Laboratory data

V3Ga (Cr3Si type, Pm-3n, 8 atoms per cell) | measured | cell volume 112.7 Å³
LaCrSb3 (Pbcm, Z = 4, single crystal, 293 K, single-crystal X-ray diffraction) | measured | cell volume 503 Å³
Ca2InN (Cmcm, Z = 4, diffraction) | measured | cell volume 354.6 Å³
Ni2NbAl (Cu2MnAl type, Fm-3m, Z = 4) | measured | cell volume 213.2 Å³
Sm2C(NO)2 (P-3m1, Z = 1, powder X-ray diffraction) | measured | cell volume 104.9 Å³
In2Te3 (B3, F-43m, 180 atoms per cell) | measured | cell volume 6311 Å³
BiSe (BiSe type, P-3m1, 12 atoms per cell) | measured | cell volume 345.6 Å³
Ni3Ti (eta, hexagonal, P63/mmc, 16 atoms per cell) | measured | cell volume 187.6 Å³
Sb (R-3m, hexagonal axes, 6 atoms per cell, 4 K, diffraction) | measured | cell volume 179.8 Å³
Sc2FeS4 (Fd-3m, Z = 8, diffraction) | measured | cell volume 1158 Å³
Se (hexagonal, P3121, 3 atoms per cell, 299 K, X-ray diffraction) | measured | cell volume 81.79 Å³
MnTe (NiAs type, P63/mmc, Z = 2) | measured | cell volume 99.45 Å³
Ca2FeP2H8O12 (P-1, Z = 1, diffraction) | measured | cell volume 235.1 Å³
MnO (fcc, Fm-3m, 8 atoms per cell, 298 K) | measured | cell volume 87.87 Å³
ZrGaCu (alloy, P63/mmc, 6 atoms per cell) | measured | cell volume 99.02 Å³
SiHg4S6 (Cc, Z = 4, diffraction) | measured | cell volume 1010 Å³
CeAuBi2 (tetragonal P4/nmm, P4/nmm, Z = 2, single crystal, 300 K, single-crystal x-ray diffraction) | measured | cell volume 212 Å³
Na3Mg2P5O16 (P2/c, 52 atoms per cell, diffraction) | measured | cell volume 659.2 Å³
RbCoF3 (cubic perovskite, Pm-3m, 5 atoms per cell, 298 K) | measured | cell volume 70.86 Å³
K2UH6C2SO13 (P-1, Z = 2, diffraction) | measured | cell volume 641.9 Å³
MnO (NaCl type, Fm-3m, 8 atoms per cell, defective or distorted structure) | measured | cell volume 87.82 Å³
LaS2 (Cu2Sb type, P4/nmm, 6 atoms per cell) | measured | cell volume 140.6 Å³
TlCuHfS3 (Cmcm, Z = 4, single crystal, single-crystal X-ray diffraction) | measured | cell volume 505.3 Å³
AgCrSe2 (layered R3m, ordered Ag, R3m, hexagonal axes, 12 atoms per cell, powder, 300 K, hexagonal setting, X-ray diffraction) | measured | cell volume 249.6 Å³
SrOs4Sb12 (filled skutterudite, Im-3, Z = 2) | measured | cell volume 812.5 Å³
C6H4Br5Mo2Se4 (R-3, hexagonal axes, 189 atoms per cell, 100 K, diffraction) | measured | cell volume 3783 Å³
CsAgCl3 (I4/mmm, 20 atoms per cell, diffraction) | measured | cell volume 564.6 Å³
CrReO4 (C2/m, Z = 4, diffraction) | measured | cell volume 245.5 Å³
Hg(CN)2 (tetragonal, I-42d, Z = 8) | measured | cell volume 825.7 Å³
GaSe (ε, P-6m2, 8 atoms per cell) | measured | cell volume 193.6 Å³
TlCuSe2 (I-42d, Z = 4, diffraction) | measured | cell volume 397 Å³
CoNi2S4 (siegenite, spinel type, Fd-3m, Z = 8) | measured | cell volume 838.6 Å³